Calculated properties

Sn2V2CGe3 [Pmm2] by PBEsol+DMFT => electronic specific-heat coefficient γ 24.128 mJ/(mol K²)
monoclinic ordered In0.25Al0.75P [Pm, #6] by DFT (PBEsol) => lowest zone-centre optic mode frequency (negative when imaginary) 64.18 cm⁻¹, mean linear expansion coefficient α at 300 K 3.350 ppm/°C, thermodynamic Grüneisen parameter γth at 300 K 0.501, Cp at 300 K 42.44 J/(mol K), entropy S at T = 298.15 K 47.64 J/(mol K)
HfO2 [P42/nmc], at 5 GPa by PET-OMAD-S (machine-learned potential) => entropy S at T = 298.15 K 59.25 J/(mol K) [experiment: HfO2 (monoclinic, P21/c) at ambient pressure: standard entropy = 14.18 cal/(mol K) (298 K)]
Au6ZnSb [C2/m] by DFT (r2SCAN) => energy above the convex hull 79 meV/atom, crystal binding energy relative to isolated atoms 3.08 eV/atom, total DOS at the Fermi energy 0.29 per eV per atom, unrenormalised electronic heat capacity coefficient 5.52 mJ/(mol K²), volumetric mass density 15.33 g/cm^3, ΔHf (incl. SOC) -0.002 eV/atom
cubic GaRhLi2 [F-43m, #216], -2.4% isotropic strain within the (001) plane by PBEsol+DMFT => electronic specific-heat coefficient γ 3.120 mJ/(mol K²)
hexagonal Mg6Ba2Si3 [P-62m, #189] by DFT (r2SCAN) => energy above the convex hull 49 meV/atom, crystal binding energy relative to isolated atoms 2.85 eV/atom, total DOS at the Fermi energy 0.39 per eV per atom, unrenormalised electronic heat capacity coefficient 10.2 mJ/(mol K²), volumetric mass density 2.93 g/cm^3
rhombohedral Ga2BaSb2 [R-3m, #166] by r2SCAN+rVV10 => energy above the convex hull 60 meV/atom, crystal binding energy relative to isolated atoms 3.38 eV/atom, total DOS at the Fermi energy 0.006 per eV per atom, unrenormalised electronic heat capacity coefficient 0.070 mJ/(mol K²), volumetric mass density 5.62 g/cm^3, ΔHf (incl. SOC) -0.605 eV/atom [experiment: Ga2BaSb2 (orthorhombic, Pnma): density = 5.95 g/cm³ (calculated from X-ray cell)]
cubic Zn2LiRu [Fm-3m, #225] by PBEsol+DMFT => electronic specific-heat coefficient γ 4.540 mJ/(mol K²)
tetragonal InCuNi2 [P4/mmm, #123] by PET-OMAD-S (machine-learned potential) => lowest zone-centre optic mode frequency (negative when imaginary) 125.3 cm⁻¹, mean linear expansion coefficient α at 300 K 12.66 ppm/°C, thermodynamic Grüneisen parameter γth at 300 K 1.936, Cp at 300 K 96.36 J/(mol K), entropy S at T = 298.15 K 132.36 J/(mol K)
tetragonal Ru5Ti2SiB2 [P4/mbm, #127] by DFT (r2SCAN) => energy above the convex hull 0.0 meV/atom, crystal binding energy relative to isolated atoms 6.53 eV/atom, total DOS at the Fermi energy 0.44 per eV per atom, unrenormalised electronic heat capacity coefficient 10.3 mJ/(mol K²), volumetric mass density 8.86 g/cm^3
trigonal Ni9Pt2Co [P-3m1, #164], +1% isotropic strain within the (0001) plane by PBEsol+DMFT => electronic specific-heat coefficient γ 231.6 mJ/(mol K²)
monoclinic SnMg [C2/m, #12] by DFT (r2SCAN) => energy above the convex hull 120 meV/atom, crystal binding energy relative to isolated atoms 2.56 eV/atom, total DOS at the Fermi energy 0.37 per eV per atom, unrenormalised electronic heat capacity coefficient 1.72 mJ/(mol K²), volumetric mass density 4.97 g/cm^3, ΔHf (incl. SOC) -0.075 eV/atom
tetragonal CuBaO2 [P42/mmc, #131] by r2SCAN+U, quasi-harmonic to first order, at constant pressure, with the electrons' part, if any => r2SCAN+U isobaric heat capacity at 300 K 88.8 J/(mol K)
TbAu3Al7 [R-3c] by DFT (r2SCAN) (remark: 4f levels left out) => energy above the convex hull 0.0 meV/atom, total DOS at the Fermi energy 0.18 per eV per atom, unrenormalised electronic heat capacity coefficient 4.6 mJ/(mol K²), volumetric mass density 7.94 g/cm^3, ΔHf (incl. SOC) -0.570 eV/atom
hexagonal Ru3CrSc2 [P63/mmc, #194] by DFT (r2SCAN) => energy above the convex hull 50 meV/atom, crystal binding energy relative to isolated atoms 5.41 eV/atom, total DOS at the Fermi energy 0.85 per eV per atom, unrenormalised electronic heat capacity coefficient 12.06 mJ/(mol K²), volumetric mass density 7.69 g/cm^3
orthorhombic Fe2O3 [Cmc21, #36], element: Fe by harmonic phonons (r2SCAN+U, with PBEsol+U's Born charges) => upper limit over lower limit of the lowest-frequency gap in the r2SCAN+U phonon spectrum (set to 1 without a gap) 1.17, zero-point energy (r2SCAN+U) 67.4 meV/atom, lattice vibrational entropy at 298 K from r²SCAN+U harmonic phonons 104.5 J/(mol K), r2SCAN+U harmonic constant-volume heat capacity at 298 K 94.5 J/(mol K), centroid of the Fe partial vibrational DOS (r2SCAN+U) 271 cm⁻¹, r2SCAN+U mean force constant of Fe 341 N/m [experiment: Fe2O3 (R-3c): standard entropy = 87.4 J/(mol K) (298.15 K, evaluated compilation); Fe2O3 (hematite, R-3c): heat capacity = 103.9 J/(mol K) (298 K)]
trigonal InRh3Zr2 [P-3m1, #164] by DFT (r2SCAN) => energy above the convex hull 44 meV/atom, crystal binding energy relative to isolated atoms 5.83 eV/atom, total DOS at the Fermi energy 0.86 per eV per atom, unrenormalised electronic heat capacity coefficient 12.12 mJ/(mol K²), volumetric mass density 9.70 g/cm^3
γ-MgH2, input symmetry: Pca21, No. 29 by DFT (PBEsol) => lowest zone-centre optic mode frequency (negative when imaginary) 177.7 cm⁻¹, Cp at 300 K 35.70 J/(mol K), entropy S at T = 298.15 K 31.86 J/(mol K) [experiment: MgH2 (P42/mnm): heat capacity = 35.4 J/(mol K) (single crystal, 298 K), standard entropy = 31 J/(mol K) (298 K)]
trigonal Mo2Si [P-31m, #162] by PBEsol+DMFT => electronic specific-heat coefficient γ 3.117 mJ/(mol K²)
monoclinic PtRh2CoLa8 [P2/m, #10] by DFT (r2SCAN) => energy above the convex hull 69 meV/atom, crystal binding energy relative to isolated atoms 4.89 eV/atom, total DOS at the Fermi energy 0.77 per eV per atom, unrenormalised electronic heat capacity coefficient 21.8 mJ/(mol K²), volumetric mass density 6.75 g/cm^3, ΔHf (incl. SOC) -0.489 eV/atom
rhombohedral Ca3SiO5 [R3m] by r2SCAN, quasi-harmonic to first order, at constant pressure, with the electrons' part, if any => heat capacity at constant pressure at 300 K (r2SCAN) 171.0 J/(mol K) [experiment: heat capacity = 41.01 cal/(mol K) (hatrurite, 298 K)]
Ba3AgBi2O9 [P-3m1] by DFT (r2SCAN) => energy above the convex hull 25 meV/atom, crystal binding energy relative to isolated atoms 4.38 eV/atom, total DOS at the Fermi energy 0.26 per eV per atom, unrenormalised electronic heat capacity coefficient 9.3 mJ/(mol K²), volumetric mass density 7.73 g/cm^3, ΔHf (incl. SOC) -1.716 eV/atom
monoclinic Ti2Ta2CN3 [Pm, #6], using the Ta2W2CN3 cell parameters by PBEsol+DMFT => electronic specific-heat coefficient γ 17.664 mJ/(mol K²)
tetragonal ZnPdLa2Sb2O2 [P-4m2, #115], using the La2PdZnAs2O2 cell parameters by PBEsol+DMFT => electronic specific-heat coefficient γ 7.864 mJ/(mol K²)
rhombohedral Os3RuRb2O12 [R-3m, #166] by DFT (r2SCAN) => energy above the convex hull 9 meV/atom, crystal binding energy relative to isolated atoms 5.00 eV/atom, total DOS at the Fermi energy 0.27 per eV per atom, unrenormalised electronic heat capacity coefficient 11.3 mJ/(mol K²), volumetric mass density 6.66 g/cm^3, ΔHf (incl. SOC) -1.332 eV/atom
hexagonal TaInS2 [P63/mmc, #194] by DFT (r2SCAN) => energy above the convex hull 0.0 meV/atom, crystal binding energy relative to isolated atoms 5.07 eV/atom, total DOS at the Fermi energy 0.35 per eV per atom, unrenormalised electronic heat capacity coefficient 3.32 mJ/(mol K²), volumetric mass density 7.14 g/cm^3, ΔHf (incl. SOC) -0.999 eV/atom
orthorhombic Ag3AsSe4 [Pmn21, #31] by r2SCAN+rVV10, harmonic, at constant volume => harmonic vibrational heat capacity at 298 K calculated with r2SCAN 192.0 J/(mol K)
monoclinic TiNp2K2S6 [C2/m, #12] by r2SCAN+rVV10 => energy above the convex hull 53 meV/atom, crystal binding energy relative to isolated atoms 4.98 eV/atom, total DOS at the Fermi energy 0.10 per eV per atom, unrenormalised electronic heat capacity coefficient 2.5 mJ/(mol K²), volumetric mass density 4.52 g/cm^3, ΔHf (incl. SOC) -1.756 eV/atom
hexagonal Sn2Rh3Ba [P6/mmm, #191] by PBEsol+DMFT => electronic specific-heat coefficient γ 5.748 mJ/(mol K²)
BaV3NS4 [Pmmn] by PET-OMat, harmonic, on a structure that the potential relaxed and DFT didn't => edge ratio ν_high/ν_low of the lowest-lying vibrational band gap predicted by an ML potential (1 for a gapless spectrum) 1.73, vibrational zero-point energy calculated with a machine learning force field 44.4 meV/atom, vibrational entropy at 298 K from a machine-learning potential 251.1 J/(mol K)
Ti3CrPt12 [P4/mmm] by DFT (r2SCAN) => energy above the convex hull 0.0 meV/atom, crystal binding energy relative to isolated atoms 6.15 eV/atom, total DOS at the Fermi energy 0.52 per eV per atom, unrenormalised electronic heat capacity coefficient 19.5 mJ/(mol K²), volumetric mass density 17.52 g/cm^3, ΔHf (incl. SOC) -0.770 eV/atom
monoclinic RhNi3Co [C2/c, #15] by DFT (r2SCAN) => energy above the convex hull 14 meV/atom, crystal binding energy relative to isolated atoms 4.82 eV/atom, total DOS at the Fermi energy 0.95 per eV per atom, unrenormalised electronic heat capacity coefficient 11.25 mJ/(mol K²), volumetric mass density 9.88 g/cm^3